Calculated properties

Formula  Space group  System  Method  Remark  Result  lab value
V2O5  Cc  Si on V's site, site 4a at 0 0.13 0  DD-RSH-CAM  further charges may be stable  (−/0) level relative to the valence band maximum 1.64 eV; (−/0) level's depth below the conduction band minimum 2.58 eV  -
Ba2Au3Al5  Ibam, orthorhombic  -  r²SCAN  -  incompressibility 68 GPa  -
LaTiTeO6  P312, trigonal  -  r²SCAN  -  electronic density of states at the Fermi level N(E_F) 0.18 per eV per atom  -
ErRh3Si2  Imma, orthorhombic  -  r²SCAN  -  real permittivity ε′ at 633 nm 3.9; imaginary part of the relative permittivity at 633 nm 21  -
melt-quenched amorphous Zn16.7Sn10.7Ge7.2Al5.2O60.2  -  -  r²SCAN+rVV10  a learned potential made the glass  harmonic specific heat at 100 K 0.199 kJ/(kg K); harmonic specific heat at 150 K 0.293 kJ/(kg K); harmonic specific heat at 200 K 0.367 kJ/(kg K); harmonic specific heat at 250 K 0.424 kJ/(kg K); harmonic specific heat at 300 K 0.466 kJ/(kg K); harmonic specific heat at 400 K 0.522 kJ/(kg K)  -
In4SSe3Te2  R3m  -  r²SCAN+D3(BJ)  without LO-TO splitting  highest optical phonon frequency at Γ 247 1/cm  -
LaMn2GeC  Cmcm  -  r²SCAN  -  normalized first moment of the occupied Ge 4s projected density of states about E_F -8.96 eV; Ge 4p PDOS per atom integrated over occupied states 3.3; normalized first moment of the occupied Ge 4p projected density of states about E_F -2.86 eV; C 2p PDOS per atom integrated over occupied states 3.4; normalized first moment of the occupied C 2p projected density of states about E_F -2.38 eV  -
Cs3AuGe4  Pmmn, orthorhombic  -  r²SCAN  -  Cs 5p PDOS per atom integrated over occupied states 6.0; barycentre of the filled part of the Cs 5p band referenced to the valence band edge E_v -9.60 eV; Au 5d PDOS per atom integrated over occupied states 9.7; barycentre of the filled part of the Au 5d band referenced to the valence band edge E_v -3.95 eV; Ge 4s PDOS per atom integrated over occupied states 1.6; barycentre of the filled part of the Ge 4s band referenced to the valence band edge E_v -7.08 eV  -
hexagonal MoS2(0001)/NaScO2(0001) junction  -  -  r²SCAN+rVV10 with HSE06 band edges  -  band offset VBM(MoS2) − VBM(NaScO2) -0.38 eV; band offset CBM(MoS2) − CBM(NaScO2) -4.72 eV  -
Lu5Mg24  I-43m  -  r²SCAN  -  Fermi-level DOS projected onto Lu 5d orbitals (per eV per Lu atom) 1.61; Fermi-level DOS projected onto Lu 4f orbitals (per eV per Lu atom) 0.001  -
AgAl3As2Se2  P-4m2  As on Se's site  HSE  -  (0/+) level relative to the valence band maximum 0.13 eV; (0/+) level's depth below the conduction band minimum 1.93 eV; (−/0) level relative to the valence band maximum 1.05 eV; (−/0) level's depth below the conduction band minimum 1.01 eV  -
post-perovskite Fe2O3  Cmcm, orthorhombic  -  r²SCAN+U  -  magnetization 0.00 T; energy of the lowest non-ferromagnetic order relative to the ferromagnetic state -174 meV per magnetic atom  Fe2O3 (maghemite (γ)): saturation magnetisation = 0.54 T (298 K)
cubic perovskite KTaO3  -  -  DFT-LDA  -  mean atomic volume 12 Å^3/atom  volume = 12.69 Å³/atom (298 K, diffraction)
Co5AuAgIn5  Cm, monoclinic  -  GGA-PBEsol  -  mean atomic volume 17 Å^3/atom  -
MgCPH6Cl3  P1  -  r²SCAN+rVV10  -  mean atomic volume 14 Å^3/atom  -
LaY3O6  C2, monoclinic  La on the Y site, site 4c at 0.24 0.28 0.74, in the growth that favours it most  r²SCAN with HSE06 band edges  further charges may be stable  defect formation energy at mid-gap 0.07 eV  -
β-TaON  P21/c  O vacancy  r²SCAN with HSE06 band edges  further charges may be stable  number of unpaired electrons (q = +2) 0.00; number of unpaired electrons (q = +1) 1; number of unpaired electrons (q = 0) 0.00  -
CaPrSe2  P4/mmm  -  r²SCAN  -  ρ 5.25 g/cc; decomposition energy ΔE_d (compound minus competing phases) 31 meV/atom; DOS at the Fermi level 0.29 per eV per atom  -
Hg5Ga2Se8  I-4m2, tetragonal  -  HSE  -  magnetic moment 0.0 Bohr magnetons per atom  -
Ba2CuNi3P8  P-4m2, tetragonal  -2.4% uniaxial strain along [110]  PBEsol+DMFT  -  largest long-lived d-shell local moment in the paramagnetic state 0.050 Bohr magnetons; largest instantaneous d-shell moment m_inst 0.976 Bohr magnetons; QP mass enhancement 1.123  -
Y2MnCu3Ga4  P-4m2  -  r²SCAN  -  magnetic moment 0.0 Bohr magnetons per atom  -
MgNbIr2  I4/mmm, tetragonal  -  r²SCAN  -  V_zz at the Mg nucleus 0.13 ×10²¹ V/m²; asymmetry parameter of the electric field gradient at Mg 0.00; Mg quadrupolar coupling constant C_Q (absolute value) 0.625 MHz; frequency of the uppermost Mg NQR line 0.188 MHz; V_zz at the Nb nucleus -0.89 ×10²¹ V/m²; asymmetry parameter of the electric field gradient at Nb 0.00  -
GdYW2Si2C  Cm, monoclinic  -  r²SCAN  -  V_zz at the C nucleus -3.32 ×10²¹ V/m²; asymmetry parameter of the electric field gradient at C 0.51  -
HgZn5STe3Se2  Pm, monoclinic  -  GGA-PBEsol  -  directional harmonic mean hole mass ⟨1/m_h*⟩⁻¹ 0.154 mₑ  -
Au3ScO6  P-1  self-trapped hole  r²SCAN  no self-trapped carrier was found  self-trapping energy 0.00 eV  -
Sc2Ni2In  Cmmm, orthorhombic  -  r²SCAN  -  Sc 3d PDOS per atom integrated over occupied states 1.9; normalized first moment of the occupied Sc 3d projected density of states about E_F -2.12 eV; Ni 3d PDOS per atom integrated over occupied states 8.9; normalized first moment of the occupied Ni 3d projected density of states about E_F -2.07 eV; In 5s PDOS per atom integrated over occupied states 1.2; normalized first moment of the occupied In 5s projected density of states about E_F -5.83 eV  -
Co5GaS8  F-43m, cubic  -  r²SCAN+U and HSE06  -  maximum longitudinal piezoelectric coefficient e_33* 0.21 C/m2; maximum longitudinal piezoelectric strain coefficient 1.6 pC/N; maximum shear piezoelectric charge constant 2.8 pC/N; hydrostatic charge coefficient d_h (absolute value) 0.0 pC/N; maximum g_33 over all directions 12.8 mV m/N; largest squared electromechanical coupling coefficient for thickness vibration 0.2 %  -
Ti6MoRh5  Cmmm  -  r²SCAN  -  mean atomic volume 15 Å^3/atom  -
Ga2Te3  Cc  Te on Ga's site, site 4a at 0.03 0.25 0.5  r²SCAN+rVV10 with HSE06 band edges  -  number of unpaired electrons (q = +1) 0.00; number of unpaired electrons (q = 0) 1; number of unpaired electrons (q = -1) 0.00; number of unpaired electrons (q = -2) 1; number of unpaired electrons (q = -3) 0.00  -
β-Ga2O3  C2/m  In on Ga's site next to interstitial H  PBE0  -  binding energy (positive means attraction) for (In(Ga)-H(i))^{+} from In(Ga)^{0} + H(i)^{+} 0.05 eV  -
Ag2POF5  Imm2  -  SevenNet-0 (machine-learned potential)  -  lowest Γ-point phonon frequency excluding acoustic modes (imaginary reported as negative) -25.07 1/cm  -
Lu2ScInO  P4/mmm, tetragonal  -  GGA-PBEsol  -  incompressibility 100 GPa  -